formula & space group & case & functional & remark & result & expt. \\
\hline
Tl2TeCl6 & Fm-3m & +2% uniaxial strain along [001] & LDA & - & calculated band gap 2.10 eV & - \\
monoclinic lithium perchlorate & Cc, no. 9 & - & r2SCAN+rVV10 & - & calculated least direct gap 7.00 eV & - \\
tetragonal magnesium hydride (101) surface & I4$_1$/amd, no. 141 & - & r²SCAN & - & surface energy 0.45 J/m² & - \\
triclinic barium hexafluorophosphate & P$\bar{1}$, no. 2 & - & DD-r2SCANH with spin-orbit coupling & - & calculated band gap 14.63 eV & - \\
2H-tin(IV) sulfide & P$\bar{3}$m1, no. 164 & +1.6% biaxial strain in (0001), no Poisson relaxation & PBE+D3(BJ) & - & calculated smallest direct gap 1.355 eV & unstrained SnS2 (CdI2 type, P-3m1): smallest direct gap 2.88 eV (single crystal, forbidden direct transitions, optical absorption) \\
rhombohedral Li$_2$TiWO$_6$ & R3, no. 146 & - & r²SCAN & - & energy of formation -2.68 eV per atom & - \\
monoclinic RbSn$_2$IF$_4$ & C2/m, no. 12 & - & HSE06 & - & volume 25.0 Å³ per atom & - \\
LiCoAlH5 & P4/nmm & - & PBE & - & density 2.87 g/cm³; energy above competing phases 38 meV/atom; cohesive energy 2.89 eV/atom; states at Fermi level 0.04 per eV per atom & - \\
Na5Ni3F18 & C2 & - & HSE06 & - & calculated band gap 2.50 eV & - \\
hexagonal Pd$_2$Ge & - & - & r²SCAN & - & net moment 0.00 μB per atom & - \\
YMnSbO & P4/nmm & - & r2SCAN+rVV10 & - & volume 19.3 Å³ per atom & - \\
trigonal GaAl$_2$N$_3$ & P3m1, no. 156 & - & PBEsol & - & elastic constant C33 422.7 GPa; elastic constant C44 97.48 GPa; Poisson's ratio (Hill average) 0.259; Vickers hardness (empirical estimate) 17.16 GPa; longitudinal speed of sound in a polycrystal 9.068 km/s; transverse speed of sound in a polycrystal 5.171 km/s & - \\
Ti2MoAl & Fm-3m & - & PBEsol & - & rise of pressure for each kelvin at fixed volume and 300 K by PBEsol 3.47 MPa/K & - \\
monoclinic CdAu$_2$HfO$_4$ & P2/m, no. 10 & - & HSE06+D3 & - & net moment 0.00 μB per atom & - \\
trigonal SrGaSiH & P3m1, no. 156 & - & PET-OMat-S (machine-learned potential) & - & volume 19.0 Å³ per atom & volume 19.00 Å³/atom (diffraction) \\
monoclinic AlSnF$_5$ & P2$_1$, no. 4 & - & r2SCAN, an upper bound & - & depth of the polar well -3.2 meV per atom & - \\
700 °C-grown Si_(1−x)Ge_x:Ga (x = 5%, Ga concentration 10^18.5 cm⁻³) & - & - & VASP (PBEsol with hybrid band edges) & in holes, at the solubility limit & log10 of the doping limit per cm³ 19.01 & - \\
monoclinic PmTaO$_4$ & P2$_1$/c, no. 14 & - & HSE06 & 4f levels left out & calculated band gap 5.25 eV & - \\
B2 MgY & - & - & PBEsol & - & density of states within about 0.2 eV of the Fermi level 1.260 states/eV per atom; mean Fermi velocity 3.015 10⁵ m/s & - \\
orthorhombic MgMnSe$_2$ & Pmma, no. 51 & - & r²SCAN & - & density 4.86 g/cm³; energy above competing phases 31 meV/atom; cohesive energy 3.67 eV/atom & - \\
hexagonal Zr$_5$Sb$_3$Se & P6$_3$/mcm, no. 193 & - & r²SCAN & - & net moment 0.00 μB per atom & - \\
cubic GaN, doped with 10^16 cm⁻³ Mg, grown at 950 °C with anion share 1 & - & - & our DFT code (r2SCAN) & - & acceptor level 0.127 eV & - \\
monoclinic CrMoCl$_6$ & Cm, no. 8 & - & r²SCAN & - & calculated least direct gap 1.62 eV & - \\
KTaO3 & Pm-3m & - & HSE06@PBE & - & calculated smallest direct gap 4.535 eV & smallest direct gap 4.35 eV (single crystal, spectroscopic ellipsometry) \\
orthorhombic Tl$_2$SnO$_3$ & Pnma, no. 62 & - & HSE06 & - & calculated band gap 2.21 eV & - \\
monoclinic Cs$_2$CuAuS$_2$ & C2/m, no. 12 & temperature: 300 & self-consistent phonons (a learned potential corrected by PBEsol, on DFT's structure as the potential relaxed it when warm) & - & lowest static frequency in the superlattice at 300 K by SCPH in a potential corrected to PBEsol -12 cm⁻¹; static frequency of the softest mode that doubles the cell at 300 K by SCPH in a potential corrected to PBEsol -12 cm⁻¹; static frequency of the lowest optical mode at Γ at 300 K by SCPH in a potential corrected to PBEsol 31 cm⁻¹; anharmonicity σ at 300 K by SCPH in a potential corrected to PBEsol 0.32 & - \\
monoclinic Rb$_2$Th$_2$O$_5$ & C2/m, no. 12 & - & PBE & - & electronic permittivity 3.39; lowest optical vibration at Γ 37 cm⁻¹; highest vibration at Γ, with the longitudinal shift 627 cm⁻¹; total width of the hyperbolic ranges 241 cm⁻¹ & - \\
orthorhombic PbSi$_3$CGe$_3$ & Pmm2, no. 25 & +2% biaxial strain in (100), no Poisson relaxation & PBEsol & - & calculated band gap 0.00 eV & - \\
kagome-staircase nickel orthovanadate & - & - & r2SCAN+rVV10 & - & energy of formation -2.01 eV per atom & - \\
YCuOSe & R-3m & - & an optimally tuned hybrid with spin-orbit coupling & - & calculated band gap 2.17 eV & YCuOSe (phase not stated): optical gap 2.58 eV (diffuse reflection) \\
InReO4 & I41/a & - & HSE06 & - & calculated least direct gap 2.26 eV; calculated band gap with spin-orbit coupling 2.16 eV & - \\
orthorhombic bismuth selenoiodide & Pmmn, no. 59 & - & r2SCAN+rVV10 & - & calculated band gap 1.06 eV & BiSeI (SbSI type, Pnma): band gap 1.32 eV \\